First-principles data

## La4Ge5Si2 (space group P2/m)
DFT-HSE06 results
theoretical energy band gap: 0.00 eV

## In2TiO5 (space group Pnma), In vacancy, site 4c at 0.1 0.25 0.08
r2SCAN with HSE06 band edges results
remark: further charges may be stable
zero-phonon line (ZPL) for electron capture at q = +1: 1.98 eV
relaxation energy E_rel (electron capture, initial charge +1): 1.65 eV
mean phonon energy Eph for capture of an electron by the +1 charge state: 55 meV
classical CC-diagram barrier to nonradiative electron trapping by a defect of charge +1: 0.02 eV

## As3La6P2Sb (space group C2/m, monoclinic)
r2SCAN+rVV10 results
second-order elastic constant C44: 67.9 GPa
second-order elastic constant C55: 36.9 GPa
second-order elastic constant C66: 33.0 GPa
second-order elastic constant C15: 16.0 GPa
second-order elastic constant C25: -8.5 GPa
second-order elastic constant C35: -7.2 GPa

## CdSeTeZn (space group R3m, rhombohedral)
r2SCAN+rVV10 results
Pugh ratio (K/G): 2.76
longitudinal sound velocity vL: 3.63 km/s
transverse speed of sound: 1.79 km/s
vm: 2.01 km/s
Debye characteristic temperature: 197 K
minimum lattice thermal conductivity κ_min: 0.43 W/(m·K)

## Ga2BP3 (space group P3m1)
DFT (LDA) results
transverse elastic wave velocity in the polycrystal: 4.126 km/s
elastic-constant Debye temperature TD: 532.1 K

## MnWO4 (manganese tungstate) (space group Cmcm, orthorhombic)
r2SCAN+U results
formation energy per atom: -2.18 eV atom⁻¹
experimental value: MnWO4 (P2/c): formation enthalpy -1305 kJ/mol (powder, 298.15 K)

## cubic cadmium selenide (space group F-43m, cubic), Ag substituting for Cd (Ag_{Cd})
r2SCAN+rVV10 with HSE06 band edges results
remark: further charges may be stable
ε(0/-) − Ev: 0.70 eV
Ec − ε(0/-): 0.82 eV

## alpha-magnesium orthosilicate, Mg vacancy defect (Vac_{Mg}), lattice site 4a (0 0 0), growth environment most favourable for its incorporation
r2SCAN with HSE06 band edges results
remark: further charges may be stable
formation energy E_f of the defect with charge +2 for a Fermi level at the top of the valence band: 4.12 eV
formation energy E_f of the defect with charge -1 for a Fermi level at the top of the valence band: 5.28 eV
formation energy E_f of the defect with charge -2 for a Fermi level at the top of the valence band: 8.13 eV